Reported measurements

| formula | unit cell volume, lab-measured |
|---|---|
| BaPrCo2O6 (P4/mmm, Z = 1, diffraction) | 116.4 Å³, or 11.64 Å³ per atom |
| ZnH6C2 (P21/c, Z = 4, 150 K, diffraction) | 381.9 Å³, or 10.61 Å³ per atom |
| V2C (Pbcn, 12 atoms per cell, diffraction) | 131.8 Å³, or 10.99 Å³ per atom |
| N4H22RhC6Cl7 (C2/c, 160 atoms per cell, 123 K, diffraction) | 1722 Å³, or 10.76 Å³ per atom |